{"compound": "lithium silver sulfide (LiAgS)", "space_group": "F-43m", "method": "AM05", "lowest optical phonon at the zone centre (negative if imaginary) [cm⁻¹]": 142.9}
{"compound": "kesterite-type Cu2ZnSnSe4", "method": "r²SCAN", "lowest optical phonon at the zone centre (negative if imaginary) [cm⁻¹]": 60.95, "mean lattice thermal conductivity at 300 K [W/(m K)]": 7.060, "lattice thermal conductivity across the c axis at 300 K [W/(m K)]": 6.982, "lattice thermal conductivity along the c axis at 300 K [W/(m K)]": 7.214, "mean lattice thermal conductivity at 300 K with a single isotope of each element [W/(m K)]": 7.130, "experiment": "thermal conductivity = 3.2 W/(m K), thermal conductivity = 3.3 W/(m K) (300 K)"}
{"compound": "H4NBr phase III", "method": "r2SCAN+D3(BJ)", "lowest optical phonon at the zone centre (negative if imaginary) [cm⁻¹]": 73.53}
{"compound": "strontium hafnium oxide (SrHfO3)", "space_group": "Cmcm", "system": "biaxially strained by +1.5% in the (010) plane", "method": "r²SCAN", "lowest optical phonon at the zone centre (negative if imaginary) [cm⁻¹]": -85.29, "mean electronic relative permittivity": 4.075, "long-wavelength refractive index (mean over directions)": 2.019}
{"compound": "monoclinic Cu2GeS3", "space_group": "Cc", "system": "+1.5% biaxial strain in the (001) plane", "method": "r²SCAN", "lowest optical phonon at the zone centre (negative if imaginary) [cm⁻¹]": 65.68}
{"compound": "strontium zinc oxide (SrZnO2)", "space_group": "R-3m", "method": "rigid-ion Morse (force field)", "remark": "doubtful: it relaxed to a cell whose proportions differ from the given one's by over 8%", "lowest optical phonon at the zone centre (negative if imaginary) [cm⁻¹]": -81.83}
{"compound": "platinum palladium silicide (Pt5PdSi3)", "space_group": "Amm2", "method": "GGA-PBEsol", "lowest optical phonon at the zone centre (negative if imaginary) [cm⁻¹]": 44.22}
{"compound": "ordered Cs2Te0.5Se0.5S2", "space_group": "Cm", "method": "HSE06", "lowest optical phonon at the zone centre (negative if imaginary) [cm⁻¹]": 29.11}
{"compound": "Mg4Te3O", "space_group": "P-43m", "method": "GGA-PBEsol", "lowest optical phonon at the zone centre (negative if imaginary) [cm⁻¹]": 47.09}
{"compound": "Zr2SnSe3Te3", "space_group": "P3m1", "method": "LDA", "lowest optical phonon at the zone centre (negative if imaginary) [cm⁻¹]": 13.96}
{"compound": "nickel silicide (NiSi)", "space_group": "Pmmn", "method": "GGA-PBEsol", "lowest optical phonon at the zone centre (negative if imaginary) [cm⁻¹]": 181.6}
{"compound": "InCrO2", "space_group": "R-3m", "system": "+1.5% biaxial strain in the (11-20) plane", "method": "MACE-MPA-0 (machine-learned potential)", "lowest optical phonon at the zone centre (negative if imaginary) [cm⁻¹]": -46.16}